First-principles data

r2SCAN gives V2IrB2 in P4/mbm (remark: the magnetic order is undecided) a largest atomic moment of 0.27 μB, a magnetisation of 0.15 T, a size of the spin polarisation at Fermi level of 62 % and a lead of parallel spins over the best other order of 1 meV per magnetic atom.
PET-OMAD-S (machine-learned potential) gives Ir3Ni in P-6m2 a bulk modulus of 331 GPa.
PBEsol predicts that tetragonal IrCuGa2 in P4/mmm has a lowest optical phonon at the zone centre (negative if imaginary) of 89.60 cm⁻¹.
revPBE predicts that β-LiAl in Fd-3m (at 15 GPa) has a mean Fermi velocity of 5.132 10⁵ m/s.
r2SCAN predicts that Li2AuB2 in P-6m2 has a formation energy of -0.26 eV/atom.
PBEsol, from the optical spectrum predicts that orthorhombic SrCu in Cmcm (wavelength: 555, thickness: 10) has a plasma energy of the free electrons of 4.34 eV.
PBEsol gives tetragonal CuAl3 in I4/mmm a bulk modulus of 101 GPa.
r2SCAN gives trigonal Ni3ZnAl2 in P-3m1 a magnetic moment of 0.00 μB/atom.
VASP (HSE06 on PBE+U geometries) gives Ca in a 400 nm thick Ga20In16N36 layer doped to 3 × 10¹⁶ cm⁻³ a level above the valence edge of 0.4797 eV and an open-circuit voltage of 1.43 V.
r2SCAN gives the trigonal ordered In0.5Al0.5P(11-20) surface in P3m1 (6.0 Å film) a surface energy of 0.80 J/m2.
PBE0 predicts that trigonal NaLuCdF6 in P3 has a formation energy of -3.31 eV/atom.
r2SCAN+rVV10 predicts that orthorhombic CsBaBi in Pnma has a bulk modulus of 17 GPa.
r2SCAN predicts that trigonal Cs2HfCl6 in P-3m1 has a volume of 31.2 Å³/atom.
r2SCAN+rVV10, an upper bound gives NaNbO3 in R3c a depth of the polar well of 9.6 meV per atom and a barrier to reversing the polarisation of 9.6 meV per atom.
r2SCAN gives orthorhombic Na2Pd3Se4 in Immm a density of 5.91 g/cm³, an energy above competing phases of 9 meV/atom and a cohesive energy of 3.42 eV/atom.
PBEsol predicts that GeSi3 in P1 has a lattice constant a of 3.887 Å, a lattice constant b of 6.741 Å and a lattice constant c of 10.27 Å.
r2SCAN gives trigonal Ti3N in P-31m a volume of 13.9 Å³/atom.
r2SCAN predicts that rhombohedral CdNiO2 in R-3m (+2.4% biaxial strain in the (0001) plane) has a calculated band gap of 0.59 eV.
r2SCAN+rVV10 predicts that MgGeO2(OH)2 in Fdd2 has a density of 4.39 g/cm³, an energy above competing phases of 6 meV/atom and a cohesive energy of 4.65 eV/atom.
PBEsol gives tetragonal LiOH in P4/nmm (compare: structure) a volume in PBEsol of 8.84 Å³ per atom and a formation energy in PBEsol of -1.587 eV per atom. In experiments on it, the volume is 9.08 Å³/atom (diffraction) and the formation enthalpy is -487.23 kJ/mol (298 K).
r2SCAN predicts that TiNb2Ni9 in Pmmn has a density of 8.90 g/cm³, an energy above competing phases of 20 meV/atom, a cohesive energy of 5.27 eV/atom and a states at Fermi level of 0.66 per eV per atom.
r2SCAN gives orthorhombic Li2Ge2O5 in Pmn2_1 a formation energy of -1.99 eV/atom.
PET-MAD-S 1.6 (machine-learned potential) predicts that rock-salt NaBr in Fm-3m (+3% biaxial strain in the (111) plane) has a volume of 27.2 Å³/atom. In experiments on unstrained NaBr (Fm-3m), the volume is 26.65 Å³/atom (305 K, diffraction).
r2SCAN predicts that LaThBe4B4 in P4/mmm has a magnetic moment of 0.00 μB/atom.
HSE06 predicts that rhombohedral LiScS2 in R-3m has a calculated band gap of 2.45 eV.
HSE06 gives hexagonal BaNb2WSe6 in P-62m a formation energy of -1.21 eV/atom.
r2SCAN predicts that MgCd2P2 in P-3m1 has a hole mass in the heaviest direction of 0.97 mₑ, a holes' distance to the next band at their edge of 0.16 eV, an electrons' least distance to the next band, among the states near their edge of 1.36 eV, a holes' least distance to the next band, among the states near their edge of 0.00 eV, a distance from the electrons' edge to the other spin's of 0.00 eV and a distance from the holes' edge to the other spin's of 0.00 eV.
r2SCAN+rVV10 gives a 2D form of NbS2 (two layers, parallel, S over Nb) a density of states within about 0.2 eV of the Fermi level of 0.872 states/eV per atom and a binding energy of the two layers of 0.345 J/m².
PBE gives Y2Hf4O11 in Cm a magnetic moment of 0.00 μB/atom.
r2SCAN gives NaHf3P4 in R-3m a formation energy of -1.19 eV/atom.
r2SCAN predicts that orthorhombic LuVB4 in Cmmm has a bulk modulus of 221 GPa.
LAK gives tetragonal ordered HfSn0.5Si0.5O4 in I-4m2 a calculated smallest direct gap of 4.257 eV.